DFT results

| Compound | Space group | System | Method | Remark | Result | lab value |
|---|---|---|---|---|---|---|
| IrRh2Pt | R-3m | - | vdW-DF-cx | - | N(E) within ~0.2 eV of EF 1.314 states/eV per atom; ⟨vF⟩ 4.550 10⁵ m/s | - |
| ordered W0.75Mo0.25C | - | film with its surfaces parallel to the (100) planes, ~7 Å thick ({11-20} of the parent hexagonal lattice), outermost Mo replaced by Cr | HSE06 | - | magnetic moment per atom 0.13 μ_B/atom | - |
| Sr2PbO4-type Mn2GeO4 (011) | - | - | r²SCAN+U | - | γ_surf 1.16 J m-2 | - |
| Ba3Sb2 | I-42d | - | r²SCAN+rVV10 | - | number of 5p electrons per barium atom in filled states 6.0; DOS-weighted average of E − E_VBM over occupied Ba 5p states -13.56 eV; number of 5s electrons per antimony atom in filled states 1.8; DOS-weighted average of E − E_VBM over occupied Sb 5s states -7.78 eV; number of 5p electrons per antimony atom in filled states 5.0; DOS-weighted average of E − E_VBM over occupied Sb 5p states -0.99 eV | - |
| ordered In0.5Ga0.25Al0.25Te (100) | #5 | 17.6 Å thin film | r2SCAN | - | average distance from each atom to its closest neighbor 2.756 angstrom; slab thickness between the outermost nuclei 17.87 angstrom; smallest interatomic separation 2.528 angstrom | - |
| BiSbSeTe2 | #10 | - | HSE06+D3(BJ) | - | calculated bandgap energy 0.20 eV | - |
| 4H-SiC | #186 | pair made of interstitial oxygen and boron on the carbon site (O_i–B_C) | HSE06 | - | metastable ε(+/0) − Ev 1.87 eV; metastable Ec − ε(+/0) 1.27 eV; metastable ε(0/−) − Ev 1.78 eV; metastable Ec − ε(0/−) 1.36 eV | - |
| m = 4 monophosphate tungsten bronze W2O4(PO4) | - | - | r²SCAN+U | - | wavelength of the dip in reflectivity 480 nm; R at the reflectance dip 4 % | - |
| C8H3NOS2 | P21/c | - | r²SCAN+rVV10 | - | oxygen electric field gradient (Vzz) -12.7 ×10²¹ V/m²; EFG asymmetry (O) 0.17; absolute value of the nuclear quadrupole coupling constant of oxygen 7.88 MHz; highest NQR transition frequency for O 2.35 MHz; nitrogen electric field gradient (Vzz) -8.11 ×10²¹ V/m²; EFG asymmetry (N) 0.17 | - |
| LaCoGe | #62 | - | r2SCAN | - | Fermi-level density of states 0.46 per eV per atom | - |
| SrAu11Zn | #12 | - | r2SCAN | - | enthalpy of formation -0.26 eV per atom | - |
| Fe12NiGe3 | #221 | - | r2SCAN | - | relative change in magnetic moment per unit volumetric strain, (dM/M)/(dV/V) 0.69; modulus of hydrostatic compression 160 GPa | - |
| C14H15F6IrO | #2 | - | r²SCAN+rVV10 | - | average net Bader charge per Ir atom 0.64 e; average net Bader charge per H atom 0.04 e; average net Bader charge per C atom 0.28 e; average net Bader charge per O atom -1.20 e; average net Bader charge per F atom -0.67 e | - |
| Pb3SnTe4 (100) | #221 | outermost layer PbSnTe2, subsurface Pb2Te2, from the bulk band edges | HSE06 | - | CBM depth below vacuum 3.73 eV | - |
| CuReO4 | #82 | - | r²SCAN+U | - | bulk modulus 2 GPa | CuReO4 (I41cd): bulk modulus 26 GPa (295 K, synchrotron X-ray diffraction in a diamond anvil cell with helium) |
| C16H10S2 | #2 | - | r²SCAN+rVV10 | - | m*_DOS (electrons) 3.5 m_e; Nc at 300 K 1.7e+20 cm^-3; energy separation between the two lowest conduction bands 0.05 eV; hole effective mass mp* 15 m_e; valence band DOS mass 8.7 m_e; Nv at 300 K 6.4e+20 cm^-3 | - |
| BaPd2Sn | #59 | - | r2SCAN | - | ρ 7.49 g cm⁻³; energy relative to the most stable decomposition products -34 meV per atom; cohesive energy per atom 4.11 eV per atom; DOS at EF 0.62 per eV per atom | - |
| RbRaNbS4 | #11 | - | r²SCAN+rVV10 | - | energy spacing of the two uppermost valence bands 0.01 eV | - |
| RbSc(SO4)2 | #164 | - | HSE06 | - | calculated bandgap energy 6.18 eV | - |
| Sc7Ga2Te2 | Imm2 | - | r2SCAN | - | Fermi-level density of states 0.58 per eV per atom | - |
| TaNb2Mo3 (010) | #38 | 6.4 Å thin film | WC | - | N(E) within ~0.2 eV of EF 1.324 states/eV per atom | - |
| CrMo7Br16Cl8 | #8 | gap: HSE06, wavelength: 589, thickness: 500 | an independent-particle absorption spectrum (r²SCAN+U+rVV10, shifted to HSE06's gap) | - | calculated blueshift of the optical absorption onset from the electronic band gap 0.18 eV; real refractive index (589 nm) 2.21; optical birefringence at 589 nm 0.246 | - |
| Ag2HgF6 | #2 | - | HSE06 | - | size of the largest magnetic moment inside any silver atomic sphere 0.59 μ_B; size of the largest magnetic moment inside any fluorine atomic sphere 0.10 μ_B | - |
| amorphous Sc2O3 | - | C on O's site | HSE06 | this method missed its lab check; a learned potential made the glass; only 3 of 6 sites gave a value | σ of the vertical level E − EV over sites, q = +2 → +1 0.25 eV | - |
| Zn2STe | Cm | Se substituting for Te (site 2 of 3), 1 in 9 | HSE06 | - | calculated largest eigenvalue gap in the neighborhood of the Fermi level 1.268 eV; calculated occupied-unoccupied gap 1.268 eV | undoped ZnS0.5Te0.5 (alloy): band gap 2.36 eV |
| Mg2Ag2Ga2Se5I | #9 | dopants far apart | r2SCAN | - | calculated largest eigenvalue gap in the neighborhood of the Fermi level 0.728 eV; calculated occupied-unoccupied gap 0.000 eV | - |
| SrRhSi2 (110) | #63 | - | r2SCAN | - | γ_surf 1.01 J m-2 | - |
| La2Cu2O5 | #12 | 300 K | r2SCAN | - | force from third-order IFCs as % of that from second-order IFCs at classical thermal displacements 17; four-phonon percentage of the total scattering rate of heat-carrying phonons 5; percentage contribution of tunneling to thermal conductivity 6 | - |
| Y5Zn | #123 | - | r2SCAN | - | atomic volume 29.9 Å³ per atom | - |
| ordered Ga0.8Al0.2Sb | #160 | silicon on the gallium site (Si_Ga), at (0, 0, 0.6), Wyckoff 3a | r²SCAN+rVV10 with HSE06 band edges | - | ε(+/0) − Ev 0.96 eV; Ec − ε(+/0) 0.00 eV | - |
| Au3In3Sb | #148 | - | r2SCAN | - | atomic volume 24.6 Å³ per atom | - |
| MgCuSSe | R3m | - | vdW-DF-C09 | - | N(E) within ~0.2 eV of EF 0.619 states/eV per atom | - |